V5S8 (space group C2/m) | MACE-MPA-0 (machine-learned potential) | mean atomic volume: 16.4 Å³/atom
CdSn3Ta2O9 (space group Cm) | r2SCAN | mean atomic volume: 15.4 Å³/atom
Cu2CdSiS4 (space group Ama2) | r2SCAN | mean atomic volume: 20.0 Å³/atom [experimental value: Cu2CdSiS4 (Pmn21): volume = 19.24 Å³/atom (diffraction)]
Ni<sub>10</sub>NbY (space group Pmmm) | r2SCAN | mean atomic volume: 12.6 Å³/atom